Calculations on rhombohedral Ca2N [#166] (pressurized to 3 GPa) with WC yield a calculated energy gap of 0.0 eV.
Calculations on cubic InCsF3 [#225] with HSE06 hybrid DFT yield a calculated energy gap of 4.0 eV.
With HSE06 hybrid DFT, we obtain for trigonal Cd3Hg3SeTe5 [#156] (in the Hg3Zn3SeTe5 lattice) a calculated energy gap of 0.7 eV.
With GW (G0W0@HSE06), we obtain for KBaPtF7 [P1] a calculated energy gap of 7.6 eV.
Calculations on spinel In2MgO4 with DFT-LDA yield a calculated energy gap of 1.9 eV.
Calculations on Rb2LiAgPo2 [P-4m2] with r2SCAN+rVV10 yield a calculated energy gap of 1.0 eV.
Calculations on a two-dimensional crystal of trigonal MoSeTe [#156] (N = 2 layers) with SCAN yield a calculated energy gap of 0.8 eV.
With r2SCAN+rVV10, we obtain for tetragonal Mn2Bi2Cs9Cl7 [#139] a calculated energy gap of 0.9 eV.
Calculations on monoclinic ZnMgSi2N4 [#4] with HSE06 hybrid DFT yield a calculated energy gap of 4.9 eV.
With r2SCAN+rVV10, we obtain for orthorhombic Tl3OBr [#62] (spin-unpolarized) a calculated energy gap of 1.0 eV.
With G0W0 with spin-orbit coupling, we obtain for orthorhombic LiAs [#19] a calculated energy gap of 1.5 eV.
With r2SCAN+rVV10, we obtain for monoclinic MoVNbSc [#6] a calculated energy gap of 0.0 eV.
Calculations on CdTa2O6 [P42/mnm] with HSE06 hybrid DFT yield a calculated energy gap of 4.3 eV.
Calculations on monoclinic Tl2Li2SiO4 [#5] with HSE06 hybrid DFT yield a calculated energy gap of 3.7 eV.
Calculations on Ge4TeSe3 [P3m1] with HSE06 hybrid DFT yield a calculated energy gap of 0.2 eV.
Calculations on monoclinic GaPt2Ca2 [#15] with r2SCAN meta-GGA yield a calculated energy gap of 0.0 eV.
With an optimally tuned hybrid with spin-orbit coupling, we obtain for triclinic Al2Ag6Ge2O9 [#1] a calculated energy gap of 2.1 eV.
Calculations on tetragonal Ba2SeCl3 [#139] with HSE06 hybrid DFT yield a calculated energy gap of 2.8 eV.
With PBE0, we obtain for Cs2ZrF6 [P-3m1] a calculated energy gap of 10.1 eV.
With r2SCAN0, we obtain for trigonal ZrLi2F6 a calculated energy gap of 10.4 eV.
With HSE06@PBE, we obtain for orthorhombic Ge8S2Se3Te3 [#25] a calculated energy gap of 0.4 eV.
With DD-RSH-CAM with spin-orbit coupling, we obtain for tetragonal ZnCdSi2As4 [#82] a calculated energy gap of 1.8 eV.
With r2SCAN meta-GGA, we obtain for tetragonal InYN2 [#115] a calculated energy gap of 0.9 eV.
Calculations on CrB2O3F2 [C2/m] with HSE06 hybrid DFT yield a calculated energy gap of 3.3 eV.
Calculations on RbK2BN2 [I4/mmm] with r2SCAN meta-GGA yield a calculated energy gap of 1.9 eV.
With GW (G0W0@PBE), we obtain for 3C-GaP ((001) biaxial strain, ε = +1.6%) a calculated energy gap of 1.9 eV. Experiment gives unstrained GaP (F-43m) a band gap of 2.35 eV (an indirect gap, at 1.3 K).
Calculations on Li2Be3SiN4 [P-3m1] with HSE06 hybrid DFT yield a calculated energy gap of 5.0 eV.
Calculations on PtSeCl [C2/m] with HSE06 hybrid DFT yield a calculated energy gap of 2.4 eV.
With DFT (PBEsol), we obtain for cubic PbF2 [#225] a calculated energy gap of 4.3 eV. Measurements on it find a band gap of 5.0 eV (cubic).
With HSE06 hybrid DFT, we obtain for cubic BaF2 (pressurized to 2.5 GPa) a calculated energy gap of 9.0 eV. In experiments on BaF2 (Fm-3m) at ambient pressure, the band gap is 10.5 eV.
Calculations on phenakite-type BeP2N4 with optB86b-vdW yield a calculated energy gap of 4.0 eV.
Calculations on monoclinic ZrFeCl6 [#15] with r2SCAN+U+rVV10 yield a calculated energy gap of 2.7 eV.